RuO2 (P42/mnm): calculated and measured properties

### Lattice constant a
| source | value | notes |
|---|---|---|
| r²SCAN+rVV10 | 4.482 Å | calculated |
| r²SCAN | 4.482 Å | calculated |
| vdW-DF-cx | 4.476 Å | calculated |
| B3LYP | 4.546 Å | calculated |
| GGA-PBE | 4.524 Å | calculated |
| LDA | 4.425 Å | calculated |
| r²SCAN+D3 | 4.486 Å | calculated |
| GGA-PBEsol | 4.466 Å | calculated |
| RPBE | 4.563 Å | calculated |
| HSEsol | 4.46 Å | calculated |
| r²SCAN0 | 4.48 Å | calculated |
| HSE | 4.497 Å | calculated |
| PBE0 | 4.497 Å | calculated |
| vdW-DF3-opt2 | 4.487 Å | calculated |
| expt. | 4.49 Å | - |
| expt. | 4.51 Å | tetragonal |
| expt. | 4.492 Å | rutile, Guinier X-ray diffraction |

### Bulk modulus
| source | value | notes |
|---|---|---|
| GFN1-xTB (tight binding) | 172.1 GPa | calculated |
| PET-OMat-S (machine-learned potential) | 258 GPa | calculated |
| LDA | 311.4 GPa | calculated |
| PET-MAD-S 1.6 (machine-learned potential) | 244.4 GPa | calculated |
| PET-OMAD-S (machine-learned potential) | 263.9 GPa | calculated |
| GGA-PBE | 256 GPa | calculated |
| GGA-PBEsol | 284.8 GPa | calculated |
| r²SCAN | 264 GPa | calculated |
| HSE | 302.4 GPa | calculated |
| WC | 287.4 GPa | calculated |
| MACE-MPA-0 (machine-learned potential) | 226.7 GPa | calculated |
| expt. | 270 GPa | rutile, isothermal |

### Volume
| source | value | notes |
|---|---|---|
| vdW-DF-C09 | 10.4 Å³/atom | calculated |
| r²SCAN+D4 | 10.43 Å³/atom | calculated |
| GAM | 10.89 Å³/atom | calculated |
| LDA | 10.08 Å³/atom | calculated |
| optB86b-vdW | 10.47 Å³/atom | calculated |
| revPBE+D3 | 10.51 Å³/atom | calculated |
| GGA-PBEsol | 10.29 Å³/atom | calculated |
| MACE-MPA-0 (a learned potential that was trained on PBE), at its own relaxed structure and not DFT's | 10.97 Å³/atom | calculated |
| r²SCAN | 10.43 Å³/atom | calculated |
| AM05 | 10.27 Å³/atom | calculated |
| SG4 | 10.28 Å³/atom | calculated |
| GGA-PBE | 10.65 Å³/atom | calculated |
| HSE | 10.2 Å³/atom | calculated |
| r²SCAN+D3(BJ) | 10.33 Å³/atom | calculated |
| expt. | 10.46 Å³/atom | diffraction |
| expt. | 10.45 Å³/atom | diffraction |

### Plasma energy
| source | value | notes |
|---|---|---|
| r²SCAN+D3(BJ) | 3.466 eV | calculated |
| LDA | 3.579 eV | calculated |
| r²SCAN+D3(BJ)-ATM | 3.41 eV | calculated |
| GGA-PBEsol | 3.639 eV | calculated |
| r²SCAN, from the optical spectrum | 2.82 eV | calculated |
| r²SCAN | 3.433 eV | calculated |
| GGA-PBE | 3.466 eV | calculated |
| expt. | 5.22 eV | Drude term of Drude-Lorentz fit, bulk |

### Debye temperature
| source | value | notes |
|---|---|---|
| r²SCAN | 600 K | calculated |
| expt. | 569 K | single crystal, calorimetric, T^3 term of specific heat |
| expt. | 587 K | single crystal, calorimetric, T^3 term of specific heat |
| expt. | 650 K | calorimetric, heat capacity at 0.54-10 K |
| expt. | 544 K | single crystal, calorimetric, T^3 term of specific heat down to 2 K |

### Cohesive energy
| source | value | notes |
|---|---|---|
| r²SCAN+rVV10 | 5.37 eV/atom | calculated |
| GGA-PBE | 5.36 eV/atom | calculated |
| the RPA on formation and cohesion (on r²SCAN's orbitals) | 4.84 eV/atom | calculated |
| r²SCAN | 5.19 eV/atom | calculated |
| RPA, on the r²SCAN structure | 4.84 eV/atom | calculated |
| expt. | 5.02 eV per atom | heats of formation |

### Band gap
| source | value | notes |
|---|---|---|
| RPBE | 0.00 eV | calculated |
| SG4 | 0.00 eV | calculated |
| HSE | 0.00 eV | calculated |
| LDA | 0.00 eV | calculated |
| BLYP | 0.00 eV | calculated |
| HISS | 0.00 eV | calculated |
| rev-vdW-DF2 | 0.00 eV | calculated |
| revPBE+D3 | 0.00 eV | calculated |
| GGA-PBEsol | 0.00 eV | calculated |
| revTPSS | 0.00 eV | calculated |
| PBEsol+DMFT | 0.00 eV | calculated |
| GGA-PBE | 0.00 eV | calculated |
| PBE0 | 1.46 eV | calculated |
| r²SCAN | 0.00 eV | calculated |
| expt. | 0 eV | rutile, metallic, no gap |

### Heat capacity at 300 K
| source | value | notes |
|---|---|---|
| PET-OMAD-S (machine-learned potential) | 53.97 J/(K mol RuO2) | calculated |
| GGA-PBEsol | 55.23 J/(K mol RuO2) | calculated |
| r²SCAN | 55.8 J/(K mol RuO2) | calculated |
| expt. | 56.5 J/(mol K) | heat capacity, 298 K |
| expt. | 56.52 J/(mol K) | heat capacity, 298 K |